Simulation summary

With DFT-r2SCAN, we obtain for Sr₃CaRu₂O₉ (P2₁/c) a mean electron effective mass of 3.70 electron masses.

Calculations on hexagonal ZnO(101̄0) deposited on ε-ZnO₂H₂(101) with r²SCAN+rVV10 yield a work of separation of 1.35 J/m², a shortest distance across of 1.60 Å and an interface dipole of 0.503 eV.

With r²SCAN shifted to the HSE06 gap, we obtain for Rb₂K₃IrO₆ (C2/m) a computed onset above band gap of 0.03 eV, an onset of direct absorption at 10 per μm of 1.37 eV, a direct absorption at 589 nm of 0.096 per μm and an efficiency of an ideal solar cell 0.5 μm thick by direct absorption of 25.8 %.

With r²SCAN+rVV10, we obtain for C₄₀H₂₄F₄N₂O₈Ru₂ (P1̄) a field gradient Vzz (N) of -6.57 ×10²¹ V/m², a field gradient's asymmetry (N) of 0.09, a quadrupole coupling size (N) of 3.25 MHz, a highest NQR line (N) of 2.50 MHz, a field gradient Vzz (Ru) of 3.97 ×10²¹ V/m² and a field gradient's asymmetry (Ru) of 0.27.

With r²SCAN+U, we obtain for Cs₂WBrF₆ (C2/m) an energy above hull of 25 meV/atom and a density of 4.56 g/cm³.

Calculations on LaMg₈Ir₄ (I4/mmm) with DFT-r2SCAN yield a nearest neighbours (Mg–Ir) of 2.71 Å and a nearest neighbours (La–Mg) of 3.06 Å.

Calculations on In₂O₃ (R3̄) with HSE03 yield a computed smallest direct gap of 2.556 eV. Experiment gives In2O3 (Ia-3) a band gap of 2.7 eV.

Calculations on tetragonal BaNb₇O₉(001) deposited on zircon-type NbBO₄(110) with r²SCAN+rVV10 (remark: this method failed a lab check: work of separation) yield a work of separation of 0.99 J/m².

With r²SCAN+rVV10, we obtain for Fm-3m ZrN(100) on R-3m BaGeF6(10-10) a shortest distance across of 2.02 Å and an interface dipole of -1.67 eV.

With r²SCAN with HSE06 band edges, we obtain for Y-site Tb in Y₃CuGeSe₇ (P6₃) a unpaired electrons outside 4f shells (charge +1) of 1 and a unpaired electrons outside 4f shells (charge 0) of 0.00.

With r²SCAN+rVV10, we obtain for C₁₄H₈N₆Ni₂ (C2/c) a net magnetic moment of 0.0 μB per atom.

With r²SCAN+U, we obtain for YCu₃Pd₄O₁₂ (Im3̄) a states at the Fermi level per eV per atom of its element (Y 4d) of 0.010, a states at the Fermi level per eV per atom of its element (Cu 3d) of 0.050, a states at the Fermi level per eV per atom of its element (Pd 4d) of 0.58 and a states at the Fermi level per eV per atom of its element (O 2p) of 0.15.

With DD-RSH-CAM with spin-orbit coupling, we obtain for TlNbO2Cl2 (Amm2) a computed excess of the least direct gap over the band gap by DD-RSH-CAM of 0.16 eV.

Calculations on HfTaCo2H6 (Amm2) with DFT-r2SCAN yield a nearest neighbours (Co–H) of 1.61 Å, a nearest neighbours (Ta–H) of 2.00 Å and a nearest neighbours (Hf–H) of 2.12 Å.

With DFT-r2SCAN, we obtain for SrPt5 (P6/mmm) (-2.4% biaxial strain in the (10-10) plane) a lattice constant c of 4.254 Å, a density of 16.10 g/cm³, a mean distance to the nearest neighbour of 2.721 Å, a shortest distance from Sr to its first shell of neighbours of 3.106 Å, a longest distance from Sr to its first shell of neighbours of 3.488 Å and a strain normal to the (10-10) plane of 2.715 %. As measured, unstrained SrPt5 (Cu5Ca type, P6/mmm) has a density of 16.14 g/cm³. As measured, unstrained SrPt5 (P6/mmm) has a = 5.39, c = 4.37 Å (quoted from Pearson's handbooks).

With r²SCAN with HSE06 band edges, we obtain for NbNi₃/SiGe(110) (remark: this method failed its lab check) an electron barrier of 0.64 eV and a hole barrier of 0.40 eV.

Calculations on Er2OBr3 (C2/m) with r²SCAN+rVV10 yield a nearest neighbours (Er–O) of 2.19 Å and a nearest neighbours (Er–Br) of 2.85 Å.

Calculations on Cs₂Cd₂SnTe₄ (C2/m) (-2% uniaxial deformation along [100]) with DFT-r2SCAN yield a lowest optical phonon at the zone centre (negative if imaginary) of 20.67 cm⁻¹, a mean electronic relative permittivity of 7.099 and a long-wavelength refractive index (mean over directions) of 2.664.

Calculations on MgBe₂Se₃ (Cc) (at the lattice parameters of MgBe₂S₃) with DFT-HSE06 yield a computed smallest direct gap of 3.536 eV.

With r²SCAN+U, we obtain for 3R-AgFeO₂ a Curie Weiss temperature of -56 K. Experimentally, it has a Curie-Weiss temperature of -139 K (from the magnetic susceptibility, on a polycrystal).

With DFT-r2SCAN, we obtain for TaRhB₃ (Cmcm) a resistivity times mean free path along worst axis of 22.8 ×10⁻¹⁶ Ω m².

With DFT-r2SCAN, we obtain for Ca₂Mg₅Si₈O₂₂F₂ (C2/m) a bulk over shear modulus of 1.45, a longitudinal sound speed of 7.48 km/s, a transverse sound speed of 4.48 km/s, a mean sound speed of 4.96 km/s, a Debye temperature of 653 K and a minimum lattice thermal conductivity of 1.8 W/(m K).

With DFT-r2SCAN, we obtain for AgHg₂AlS₄ (I4̄2m) a mean phonon frequency (Ag) of 66 cm-1, a mean phonon frequency (Hg) of 54 cm-1, a mean phonon frequency (Al) of 322 cm-1 and a mean phonon frequency (S) of 248 cm-1.

With derived from DFT (r²SCAN), we obtain for ZrMo2O8 (C2/m) a band gap of the r2SCAN run from which G0W0 starts of 3.31 eV.